compound & symmetry & theory & K$_0$ [GPa] & lab value \\
\hline
Ca$_2$MgZn intermetallic & No. 123 & DFT-r2SCAN & 30 & - \\
Cd4Zn4Se7Te & P3m1 & MACE-MPA-0+D3(BJ) (machine-learned potential) & 51 & - \\
cesium thiocyanate & No. 62 & HSE06+D3 & 15 & bulk modulus 13.2 GPa (adiabatic) \\
Sc$_{13}$Zr$_3$ intermetallic & No. 38 & DFT-r2SCAN & 62 & - \\
YbMn$_4$Al$_8$ intermetallic & No. 139 & DFT-r2SCAN & 89 & - \\
Sr$_2$In$_5$Sn intermetallic & No. 107 & DFT-r2SCAN & 32 & - \\
Fe$_2$SrPAs & No. 107 & DFT-PBEsol & 91 & - \\
Hf$_6$RuSb$_2$ (hafnium ruthenium antimonide) & No. 189 & DFT-r2SCAN & 133 & - \\
C$_{30}$H$_{30}$Dy$_2$N$_2$O$_{16}$ & No. 2 & r2SCAN+rVV10 & 25 & - \\
CuK$_2$P$_3$S$_9$ & No. 14 & r2SCAN+rVV10 & 19 & - \\
Lu$_3$S$_4$ (lutetium sulfide) & No. 139 & DFT-r2SCAN & 87 & - \\
Sr2SI2 & R-3m & PBEsol+D3(BJ) & 25 & - \\
alpha-BiB3O6 & C2 & DFT-r2SCAN & 52 & bulk modulus 38 GPa (high-pressure powder XRD) \\
Y$_2$Ga$_5$ intermetallic & No. 12 & DFT-r2SCAN & 82 & - \\
FeCr2O4 & Fd-3m & BEEF-vdW & 160 & bulk modulus 197 GPa (chromite) \\
Fe$_5$Si$_3$ (iron silicide) & No. 65 & DFT-r2SCAN & 251 & Fe5Si3 (P63/mcm): bulk modulus 172 GPa (Synchrotron XRD to 96 GPa) \\
Ir$_3$Te$_4$Se$_2$ & No. 12 & DFT-r2SCAN & 102 & - \\
BaSr$_2$MgO$_4$ (barium strontium magnesium oxide) & No. 65 & DFT-r2SCAN & 95 & - \\
skutterudite iridium triantimonide & - & DFT-r2SCAN & 108 & bulk modulus 105 GPa (skutterudite) \\
Gd$_2$Zn$_6$Ge$_3$ (gadolinium zinc germanide) & No. 189 & DFT-r2SCAN & 88 & - \\
BiGd$_4$SbO$_4$ & No. 123 & DFT-r2SCAN & 74 & - \\
Ti$_6$CoAl$_2$ intermetallic & No. 189 & DFT-r2SCAN & 123 & - \\
Ti$_8$ON$_7$ & No. 225 & DFT-r2SCAN & 284 & - \\
GdNiZn intermetallic & No. 189 & DFT-r2SCAN & 91 & - \\